formula & space group & system & functional & remark & result & observed \\
\hline
SrBi$_{2}$Se$_{4}$ & Cmcm & - & r²SCAN+rVV10 & - & conduction-band effective mass along a 0.12 m_0; effective mass of electrons along the crystallographic b axis 0.24 m_0; electron m* (∥ c) 0.61 m_0 & - \\
NaTl$_{2}$MoF$_{6}$ & Fm$\bar{3}$m & - & r²SCAN+U & - & average volume per atom 16.0 Å³/atom & volume 16.17 Å³/atom (diffraction) \\
Tl$_{3}$SbS$_{4}$ & P$\bar{1}$ & - & r²SCAN+rVV10 & - & spontaneous polarisation 0.0 μC/cm² & - \\
Na$_{2}$PO$_{3}$(11$\bar{1}$) slab & C2/m & - & DFT (r2SCAN) & - & γ$_{surf}$ 0.40 J m-2 & - \\
HgGaAlS$_{3}$Se & P1 & - & HISS & - & calculated electronic band gap 3.02 eV & - \\
FrSc(SeO$_{4}$)$_{2}$ & P$\bar{3}$ & native oxygen interstitial (O$_\text{i}$) & r²SCAN with HSE06 band edges & - & zero-phonon line energy E$_{ZPL}$ for capture of a hole by the defect with charge -2 4.07 eV; relaxation energy for hole capture in charge state -2 1.17 eV; average phonon energy ⟨ħω⟩ for hole trapping at a defect of charge -2 57 meV; HR factor S, lower limit (h⁺ capture, charge state -2) 20.5; classical barrier ΔE$_{b}$ for non-radiative hole capture in the -2 charge state 1.79 eV; peak photon energy emitted if hole capture by the -2 charge state is radiative 2.90 eV & - \\
CsCdNpSe3 & Cmcm & - & r²SCAN+rVV10 & - & calculated minimum direct band gap 1.08 eV; calculated energy gap including spin-orbit interaction 0.90 eV & - \\
PdSe (palladium(II) selenide) & R$\bar{3}$m & - & r²SCAN+rVV10 & - & density of states N(E) averaged over approximately E$_{F}$ ± 0.2 eV 0.532 states/eV per atom; average Fermi velocity 6.699 10⁵ m/s; isotropic shear modulus μ (Hill approximation) 18.02 GPa; Young's modulus (Voigt–Reuss–Hill average) 49.63 GPa; C11 111.5 GPa; C12 78.57 GPa & - \\
KCu$_{2}$F$_{5}$ & C2/c & - & hybrid DFT (HSE06) & - & maximum absolute local magnetic moment on Cu (atomic-sphere integration) 0.82 Bohr magnetons & - \\
C$_{10}$H$_{10}$BiN$_{11}$ & Cmc2$_{1}$ & - & r²SCAN+rVV10 & - & electron DOS effective mass 6.0 m_0; effective density of states at the conduction band edge at 300 K 3.6e+20 per cm³; energy offset of the second conduction band from the first 0.00 eV; hole mass 5.3 m_0; hole DOS effective mass 8.6 m_0; valence-band effective DOS at 300 K 6.4e+20 per cm³ & - \\
V2Pd3 & I4/mmm & - & DFT (r2SCAN) & - & real part ε$_{1}$ of the complex permittivity for 633 nm light -4.6; imaginary dielectric function ε$_{2}$(633 nm) 24 & - \\
Fe4Rh & I4/m & - & DFT (r2SCAN) & - & Fe 3d PDOS at E$_{F}$ (states/eV/Fe atom) 0.39; Rh 4d PDOS at E$_{F}$ (states/eV/Rh atom) 0.23 & - \\
RaRuTeO$_{6}$ & P312 & - & DFT (r2SCAN) & - & spacing between the uppermost valence band and the next one of like spin 0.62 eV & - \\
Hg$_{2}$SnPbS$_{2}$ & Pm & - & DFT-PBEsol & - & average volume per atom 25.8 Å³/atom & - \\
Na$_{2}$SnS$_{3}$ & C2/m & - & DFT (r2SCAN) & - & average volume per atom 21.2 Å³/atom & - \\
Fm$\bar{3}$m Pt (100)/I$\bar{4}$2m Cu$_{2}$CdSiTe$_{4}$ (001) interface & - & - & r²SCAN+rVV10 & - & smallest cross-interface atomic separation 2.57 Å; dipole-induced potential shift at the interface 1.03 eV & - \\
Ga2V4O11 & P-1 & - & derived from displacements and Berry phases for the dielectric response (r²SCAN+U) & - & lowest polar phonon frequency 122 cm⁻¹ & - \\
Ca$_{2}$PtSnO$_{6}$ & P2$_{1}$/c & vanadium-on-tin substitution & r²SCAN with HSE06 band edges & - & donor level (1+/0) above E$_{v}$ 1.38 eV; donor level (1+/0) below E$_{c}$ 1.37 eV; acceptor level (0/1-) above E$_{v}$ 2.10 eV; acceptor level (0/1-) below E$_{c}$ 0.65 eV & - \\
La$_{4}$Ge$_{2}$AsCl & I4/mmm & - & r²SCAN+rVV10 & - & enthalpy of formation -1.52 eV/atom & - \\
Ba$_{3}$Y$_{2}$O$_{6}$ & I4/mmm & fluorine-on-oxygen substitution (F$_\text{O}$), 8g position, fractional coordinates 0, 0.5, 0.08, growth environment where the defect forms most readily & r²SCAN with HSE06 band edges & further charges may be stable & charge-state +1 formation energy (E$_{F}$ at the VB maximum) -3.05 eV & - \\
PbSnO$_{2}$ & Pmmn & - & mBEEF & - & median energy of optical excitations 1.802 eV & - \\
Na$_{2}$LaSbTe$_{4}$ & P2/m & - & HSEsol & - & average volume per atom 32.3 Å³/atom & - \\
A15 V$_{3}$Ir & - & +1.2% (110) biaxial strain & DFT (r2SCAN) & - & energy difference ΔE with respect to the unstrained lattice 5.268 meV/atom; average in-plane normal stress (+ tensile, − compressive) 5.304 GPa & - \\
A15 Nb$_{3}$Ir & - & - & vdW-DF2 & - & enthalpy of formation -0.42 eV/atom & - \\